| Formula | Space group | System | Theory | Remark | Result | experimental value |
|---|---|---|---|---|---|---|
| FeSi-type OsSi | P213, cubic | - | r2SCAN+rVV10 | - | computed bandgap energy 0.61 eV | band gap 0.34 eV (cubic) |
| Bi2InGaO6 | P-6m2, hexagonal | under an applied pressure of 1.5 GPa | PBE0@PBE | - | computed bandgap energy 3.02 eV | - |
| BaCa2Sb2 | P-3m1 | - | PET-MAD-S 1.6 (machine-learned potential) | - | heat of formation -1.30 eV per atom | - |
| GeO2 | Cc, monoclinic | - | DFT-PBE | doubtful: it includes the strain energy of another functional's geometry | heat of formation -1.53 eV per atom | GeO2 (phase not stated): formation enthalpy -538 kJ/mol (298 K) |
| CsNaBa2U2O9 | P-3m1, trigonal | - | DFT (r2SCAN) | - | ρ 6.99 g/cm^3; energy above the lowest-energy combination of other phases 43 meV per atom; cohesive energy per atom 5.90 eV per atom | - |
| CrSbSe3 | Pnma, orthorhombic | - | DFT (r2SCAN) | - | ρ 5.62 g/cm^3; cohesive energy per atom 3.30 eV per atom | - |
| Rb3I2 | I4/m | - | r2SCAN+rVV10 | - | heat of formation -1.23 eV per atom | - |
| cubic BAs | - | -0.75% uniaxial deformation along [110] | PET-MAD-S 1.6 (machine-learned potential) | - | strain-induced change in total energy 0.712 meV per atom; applied uniaxial stress (σ > 0 for tension) -2.214 GPa | - |
| InAlN2 | Pmc21 | - | HSE06@PBE | - | computed bandgap energy 2.49 eV | Al0.5In0.5N (alloy, wurtzite, P63mc): optical gap 2.56 eV (film, sputtered on sapphire, degenerate n-type 10^20-10^21 cm-3, Burstein-Moss shifted) |
| vacancy-ordered double perovskite Cs2TeCl6 | - | - | hybrid DFT (HSE06) | - | computed minimum direct band gap 3.658 eV | - |
| AlPO4 tridymite | P63mc, hexagonal | - | DFT-PBE | - | computed direct band gap 5.33 eV | - |
| B2 RuAl | Pm-3m, cubic | ε_biax = -1% in the (001) plane | DFT-PBEsol | - | mean density of states in a window of roughly ±0.2 eV centred on EF 0.758 states/eV per atom; average electron speed at the Fermi level 5.756 10⁵ m/s; direction-averaged Drude plasma frequency 7.942 eV; in-plane Drude plasma frequency 7.941 eV; intraband plasma energy for polarisation parallel to the c axis 7.945 eV; direction-averaged ρλ 5.507 10⁻¹⁶ Ω m² | - |
| ScTi6Cl14 | P1, triclinic | - | r2SCAN+U+rVV10 | - | V/N 22.8 Å^3/atom | - |
| NaSnSb | P63mc, hexagonal | - | r2SCAN+rVV10 | - | energy above the lowest-energy combination of other phases 53 meV per atom | - |
| MoP | P-6m2, hexagonal | under an applied pressure of 8 GPa | DFT-PBEsol | - | a-axis length 3.167 angstrom; c 3.154 angstrom; ρ 7.692 g/cm^3; average distance from each atom to its closest neighbor 2.415 angstrom; shortest bond length from Mo to its first coordination sphere 2.415 angstrom; maximum distance from Mo to its first-shell neighbors 2.415 angstrom | MoP (P-6m2) at ambient pressure: density 7.34 g/cm³; MoP (hP2, P-6m2) at ambient pressure: a = 3.23 Å |
| LaRh | Cmcm, orthorhombic | - | DFT (r2SCAN) | - | V/N 23.6 Å^3/atom | - |
| post-aragonite BaCO3 | - | - | DFT (r2SCAN) | - | heat of formation -2.40 eV per atom | BaCO3 (witherite, Pnma): formation enthalpy -1213 kJ/mol |
| Ti | Fm-3m, cubic | ε_biax = +0.8% in the (111) plane | PET-OMAD-S (machine-learned potential) | - | V/N 16.8 Å^3/atom | unstrained Ti (P63/mmc): volume 17.64 Å³/atom (diffraction) |
| CsTlFe2Se4 | Cm, monoclinic | - | hybrid DFT (HSE06) | - | computed bandgap energy 1.97 eV | - |
| Bi2O2S | Pnnm, orthorhombic | - | DFT (r2SCAN) | - | ε_inf 9.52 | - |
| Li13Co6RuO20 | P1 | - | r2SCAN+U | the magnetic order is undecided | max. atomic moment 1.40 μB | - |
| SrAlGeH | P3m1, trigonal | - | r2SCAN+rVV10 | - | heat of formation -0.63 eV per atom | - |
| CeMgAg | P-62m | - | DFT-PBE | - | max. atomic moment 0.90 μB; Js 0.00 T; Fermi-level spin polarization magnitude 0.0 %; FM stabilisation energy against the most favourable competing order -9 meV per magnetic atom | - |
| Ga4AsSb3 | R3m, rhombohedral | substitutional silicon impurity at the gallium site (Si(Ga)) (site 3 of 4), with 6.25% silicon | DFT-PBE | - | mean density of states in a window of roughly ±0.4 eV centred on EF 0.105 states/eV per atom | - |